Formula, Symmetry, Case, expt., Method, Remark, Result
orthorhombic BaSrY₄O₈, "Pmc2₁, No. 26", -, -, DFT-r2SCAN, signs depend on the cell's orientation, NLO coefficient d33 0.16 pm/V; NLO coefficient d32 -0.06 pm/V; NLO coefficient d31 -0.03 pm/V
rhombohedral Sn₃GeS₄, "R3, No. 146", -, -, r2SCANh, -, enthalpy of formation -0.4 eV atom⁻¹
hexagonal CaGa₂Bi₂, "P6₃/mmc, No. 194", -, -, DFT-PBEsol, without LO-TO splitting, ω_max(Γ) 240 cm-1
tetragonal BaCdAsF, "P4/nmm, No. 129", uniaxially strained by -1.5% along [001], -, DFT-PBEsol, doubtful, "ε_∞ (isotropic average) 8.597; n_avg (long-wavelength limit, mean over directions) 2.932"
triclinic NiV(BO₃)₂, "P1̄, No. 2", -, -, r2SCAN+U, -, V_zz at the Ni nucleus -1.27 ×10²¹ V/m²; electric field gradient asymmetry η at the nickel nucleus 0.27; Ni quadrupolar coupling magnitude 4.97 MHz; frequency of the uppermost Ni NQR line 2.52 MHz; V_zz at the V nucleus 9.46 ×10²¹ V/m²; electric field gradient asymmetry η at the vanadium nucleus 0.35
rhombohedral Rb₃S₂F, "R3̄c, No. 167", -, -, r2SCAN+rVV10, -, B_0 22 GPa
tetragonal Cs₂V₃O₈, "P4bm, No. 100", -, "volume = 18.47 Å³/atom (294 K, diffraction)", r2SCAN+U, -, atomic volume 19 Å³ per atom
trigonal NiPdPuO₆, "P3̄1c, No. 163", -, -, r2SCAN+U, -, Ni 3d orbital occupancy per atom 8.1; occupied Ni 3d band centre relative to the VBM -3.16 eV; Pd 4d orbital occupancy per atom 7.9; occupied Pd 4d band centre relative to the VBM -4.38 eV; Pu 6d orbital occupancy per atom 1.5; occupied Pu 6d band centre relative to the VBM -4.32 eV
ZrZnIn, Cmmm, -, -, DFT-r2SCAN, -, Zr 4d orbital occupancy per atom 3.4; band center ε_4d − E_F of occupied Zr states -1.64 eV; Zn 3d orbital occupancy per atom 9.9; band center ε_3d − E_F of occupied Zn states -7.22 eV; In 5s orbital occupancy per atom 1.2; band center ε_5s − E_F of occupied In states -5.91 eV
monoclinic NiP₂O₆, "C2/c, No. 15", -, -, r2SCAN+U, -, magnetic moment 0.0 Bohr magnetons per atom
trigonal WMo₃Te₂Se₆, "P3m1, No. 156", -, -, r2SCAN + SOC, "The undoped crystal's own electrons and holes change the coefficient by 10 μV/K or more up to 10¹⁸ per cm³ at 600 K and up to 10²⁰ at 900 K, and the second set's often at heavier doping and lower temperature too. Those values, of which some even have their sign reversed, hang on the gap, and on giving electrons and holes the same relaxation time. r2SCAN usually makes a gap too narrow. HSE06 gives these bands a gap of 0.83 eV", a-axis electrical conductivity per relaxation time σ/τ of the undoped material at room temperature 7.5e-05 ×10¹⁸ per Ω m s; a-axis electrical conductivity per relaxation time σ/τ of the undoped material at 600 K 0.051 ×10¹⁸ per Ω m s; a-axis electrical conductivity per relaxation time σ/τ of the undoped material at 900 K 0.53 ×10¹⁸ per Ω m s
orthorhombic Y₃Mn₄Ge₄, "Immm, No. 71", -, -, DFT-r2SCAN, -, enthalpy of formation -0.7 eV atom⁻¹